Calculated properties

* titanium(0001)/barium calcium tungstate (101) interface: r2SCAN+rVV10 (remark: this method failed a lab check: work of separation) W_sep 1.52 J/m2
* Li2SrO2 [P-3m1]: r2SCAN conduction-band effective mass 0.74 mₑ
* β-GeS2 [P21/c]: r2SCAN+rVV10 and r2SCAN ν of the strongest IR band 356 cm^-1, infrared intensity IIR of the strongest IR-active phonon 158 km/mol, summed IR intensity ΣI_IR 712 km/mol, maximum polar LO phonon wavenumber 455 cm^-1
* β-Ca2SiO4 [P21/c], holes: r2SCAN + SOC (remark: The holes are so heavy that they may hop rather than move in bands, which the calculation assumes) S at carrier concentration 1e+18 cm⁻³ and T = 900 K 847 uV/K, S at carrier concentration 1e+19 cm⁻³ and T = 900 K 649 uV/K, S at carrier concentration 1e+20 cm⁻³ and T = 900 K 450 uV/K, S at carrier concentration 1e+21 cm⁻³ and T = 900 K 251 uV/K
* Pb₂B₂O₅ [P1], boron vacancy, 1a site (0.49, 0.86, 0.39), most favorable growth conditions for the defect: r2SCAN with HSE06 band edges (remark: further charges may be stable) defect formation energy ΔHD,q (q = +2, EF = EV) 1.37 eV, defect formation energy ΔHD,q (q = +1, EF = EV) 1.94 eV, defect formation energy ΔHD,q (q = 0, EF = EV) 3.65 eV, defect formation energy ΔHD,q (q = -1, EF = EV) 4.86 eV, defect formation energy ΔHD,q (q = -3, EF = EV) 8.08 eV
* interface of lanthanum gallate with CaHf₀.₇₅Ti₀.₂₅O₃, strained to SrTiO₃ (001): a dielectric-dependent hybrid + SOC (remark: this method failed a lab check: barrier for electrons) CBO (second layer − the first layer) -0.753 eV
* Mg2CdSeS2 [Cmc21], F on Se's site: r2SCAN+rVV10 with HSE06 band edges (remark: further charges may be stable) (+/−) charge transition level above the VBM 2.42 eV, (+/−) charge transition level below the CBM 1.02 eV
* rucklidgeite (PbBi2Te4) [R-3m]: HSE06 calculated electronic band gap 0.78 eV; vs measured: band gap = 0.23 eV (an indirect gap, at 17 K, by angle-resolved photoemission, on a single crystal)
* Ge₂S₃ [Pnma]: r2SCAN+rVV10 (remark: without LO-TO splitting) highest phonon wavenumber at q = 0 (without LO–TO splitting) 364 cm^-1
* Ca₃Y₄Te₈ [C2/m]: r2SCAN+rVV10 mean Ca Bader volume 14.2 Å^3, mean Y Bader volume 17.0 Å^3, mean Te Bader volume 45.5 Å^3
* HTB-FeF₃: r2SCAN net magnetic moment μ 0.00 Bohr magnetons per atom
* CaPdO(AsO4) [P-1]: r2SCAN electric field gradient Vzz at Ca -1.94 ×10²¹ V/m², electric field gradient asymmetry η at the calcium nucleus 0.76, magnitude of CQ(Ca) 1.91 MHz, position of the highest-frequency peak in the calcium NQR spectrum 0.385 MHz, electric field gradient Vzz at As -5.52 ×10²¹ V/m², electric field gradient asymmetry η at the arsenic nucleus 0.60